Calculated properties

compound  symmetry  case  method  remark  result  experiment
Ru2Si contact to Si(111), with Sb segregation  -  -  r2SCAN  -  interface energy 0.31 J/m²  -
orthorhombic ZnO  Pbca, orthorhombic  -  r2SCAN  -  distance to the next valence band 0.00 eV  -
tetragonal HgZnSn2P4  I-4, tetragonal  -  r²SCAN+rVV10  -  density 5.50 g/cm³; cohesive energy 3.07 eV/atom  -
rhombohedral NaErSe2  R-3m, rhombohedral  -  r2SCAN  -  rms displacement along one axis at 298 K (Na) 0.138 Å; rms displacement along one axis at 298 K (Er) 0.091 Å; rms displacement along one axis at 298 K (Se) 0.092 Å  -
monoclinic CrF2  P21/c, monoclinic  -  GW (G0W0@r²SCAN)  -  calculated least direct gap 4.35 eV; calculated band gap with spin-orbit coupling 4.18 eV; distance between the two spins' valence tops 5.54 eV; distance between the two spins' conduction bottoms 0.20 eV; quasiparticle weight at valence top 0.68; quasiparticle weight at conduction bottom 0.80  -
tetragonal K2ScSi4O10F  I4/m, tetragonal  -  r2SCAN  -  energy above hull 0.0 meV/atom; cohesive energy 6.10 eV/atom; density 2.68 g/cm³  -
monoclinic Tl2MoBr4Cl2  C2/m, monoclinic  -  r²SCAN+U+rVV10  -  band centre from the valence band top (filled shells, Br 4p) -1.90 eV; electrons per atom (filled shells, Cl 3p) 5.4; band centre from the valence band top (filled shells, Cl 3p) -2.60 eV  -
La2CuPtO6  C2/m  -  r²SCAN+U  -  field gradient Vzz (La) 11.4 ×10²¹ V/m²; field gradient's asymmetry (La) 0.95; quadrupole coupling size (La) 56.9 MHz; highest NQR line (La) 11.0 MHz; field gradient Vzz (Cu) -18.3 ×10²¹ V/m²; field gradient's asymmetry (Cu) 0.06  -
monoclinic CuZnScSe3  Cm, monoclinic  -  HSE06  -  calculated band gap 2.24 eV  -
monoclinic LiRaVF6  C2, monoclinic  -  r²SCAN+U  -  net magnetic moment 0.22 μB/atom  -
orthorhombic MgZrInGa  Pmmm, orthorhombic  -  r2SCAN  -  electrons per atom (filled shells, Ga 4s) 1.2; band centre from the Fermi level (filled shells, Ga 4s) -6.72 eV; electrons per atom (filled shells, Ga 4p) 2.5; band centre from the Fermi level (filled shells, Ga 4p) -3.09 eV  -
hannayite ((NH4)2Mg3(HPO4)4·8H2O)  -  -  r²SCAN+rVV10  -  volume 8.3 Å³/atom  volume 8.54 Å³/atom (diffraction)
Sc11Os4  Fm-3m  -  r2SCAN  metallic, and in good metals electrons carry most of the heat  bulk over shear modulus 3.48; longitudinal sound speed 4.59 km/s; transverse sound speed 2.09 km/s; mean sound speed 2.36 km/s; Debye temperature 260 K; minimum lattice thermal conductivity 0.67 W/(m K)  -
La2Cu7Al3  P2/m  -  r2SCAN  -  states at the Fermi level per eV per atom of its element (La 5d) 0.82; states at the Fermi level per eV per atom of its element (La 4f) 0.089; states at the Fermi level per eV per atom of its element (Cu 3d) 0.11; states at the Fermi level per eV per atom of its element (Al 3p) 0.52  -
PdSn3 contact to β-Ga2O3(001)  -  -  r²SCAN with HSE06 band edges  this method failed its lab check  electron barrier 1.21 eV; hole barrier 2.97 eV  -
tetragonal Y4FeRuNi2  I4/mmm, tetragonal  biaxially strained by -1.5% in the (110) plane  PBEsol  -  lowest optical phonon at the zone centre (negative if imaginary) 86.41 cm⁻¹  -
(110)-oriented cubic Zn3BeSe4 surface  P-43m, cubic  outermost layer Se, subsurface 2 Zn, from the bulk band edges  HSE06  -  surface ionization energy 6.28 eV  -
monoclinic C10H24BrN2NaO5  C2, monoclinic  -  r²SCAN with spin–orbit coupling  -  r2SCAN gap with the coupling 5.46 eV  -
half-Heusler TiPtGe  F-43m, cubic  Ge vacancy (V_Ge)  r²SCAN with HSE06 band edges  further charges may be stable  unpaired electrons (charge +1) 1; unpaired electrons (charge 0) 0.00; unpaired electrons (charge -1) 3; unpaired electrons (charge -2) 2; unpaired electrons (charge -3) 1; unpaired electrons (charge -4) 0.00  -
Ti3Sn  Pm-3m  -  SOGGA11  -  density of states within about 0.4 eV of the Fermi level 1.497 states/eV per atom  -
(100)-oriented orthorhombic Zr2Al3 surface  Fdd2, orthorhombic  t_film = 11.9 Å  N12  doubtful: it includes the strain energy of another functional's geometry  surface energy 2.03 J/m2  -
tetragonal RhIrO4  I41md, tetragonal  -  r2SCAN  -  permittivity at 633 nm (ε1) 3.0; permittivity at 633 nm (ε2) 4.2  -
a-C0.35Si0.35B0.3 (2.308 g/cc)  -  -  r²SCAN+rVV10  a learned potential made the glass  pressure -6.5 GPa  -
C16H12B2Mn2O6  P21/c  -  r²SCAN+rVV10  -  hole mass (along b) 41 m_e  -